Calculated properties

bcc W / BLYP / isotropic shear modulus 128 GPa / isotropic Young's modulus 334 GPa / isotropic Poisson's ratio 0.299 / elastic constant C11 469 GPa / elastic constant C12 182 GPa / elastic constant C13 182 GPa; vs measured: shear modulus 150 GPa, Young's modulus 410 GPa (bcc), Poisson's ratio 0.28 (polycrystal, 295 K), C11 501 GPa (bcc, single crystal, 298 K), C12 198 GPa (bcc)
Mo3VTe8 (P-6m2), Sb substituting for Te (site 3 of 4), 1 in 24 / PBEsol+DMFT / largest lasting moment of a d shell in the paramagnet 0.765 μB / largest instantaneous moment of a d shell 2.002 μB
rhombohedral Nb2CSe2 (R-3m, no. 166), relaxed from R-3m / optB88-vdW / energy of formation -0.86 eV/atom
orthorhombic Al3ZnY4 (Imm2, no. 44) / r2SCAN / states at the Fermi level 0.67 per eV per atom
orthorhombic LiB13C2 (Imma, no. 74), lithium vacancy (V_Li), in the growth limit that most favours this defect / r2SCAN with HSE06 band edges / formation energy with Fermi level at valence band top (charge 0) 1.10 eV / formation energy with Fermi level at valence band top (charge -1) 1.26 eV
rhombohedral LiNO3 (R-3c, no. 167) / r2SCAN0 / computed least direct gap 6.90 eV
orthorhombic TiMg2CeN4 (Pmn2_1, no. 31) / r2SCAN / field gradient Vzz (Ce) 13.9 ×10²¹ V/m² / field gradient's asymmetry (Ce) 0.54 / field gradient Vzz (Mg) -1.45 ×10²¹ V/m² / field gradient's asymmetry (Mg) 0.59 / quadrupole coupling size (Mg) 6.98 MHz / highest NQR line (Mg) 1.98 MHz
vertical ZrS2/MoTeSe heterostructure of monolayers / HSE06 with r2SCAN's spin-orbit shift / computed lower sheet's gap 1.59 eV / computed upper sheet's gap 1.98 eV
tetragonal AgRhMg4 (P4/mmm, no. 123) / PBEsol / energy of formation -0.27 eV/atom
tetragonal CrGeVO6 (P4_2nm, no. 102), temperature: 300 K / r2SCAN+U / frequency below which heat is carried in 100 nm grains (50%) 141 cm-1 / frequency below which heat is carried in 100 nm grains (90%) 331 cm-1
rhombohedral AlCdSbSe (R3m, no. 160) / r2SCAN+rVV10 / nearest neighbours (Al–Se) 2.42 Å / nearest neighbours (Al–Sb) 2.65 Å / nearest neighbours (Cd–Se) 2.69 Å
C6H8O4 (P1), +3.6% biaxial strain in the (010) plane / rVV10 (remark: doubtful) / mean electron mass 3.13 m_e
Fm-3m Li3Sb (111)/Fm-3m Mg2Sn (111) interface / r2SCAN+rVV10 / work of separation 1.16 J/m² / shortest distance across 2.81 Å / interface dipole -0.473 eV
monoclinic CrFe4LaSr4O15 (Cm, no. 8) / HSE06 / sizes of the largest moments within atomic spheres (Fe) 3.85 μB / sizes of the largest moments within atomic spheres (Cr) 1.05 μB
antifluorite Ir2P, (111) facet / r2SCAN / surface energy 2.05 J/m2
VCoB3 (Cmcm), (010) surface, ending in Co over B / r2SCAN / tensile surface stress averaged over directions 3.8 N/m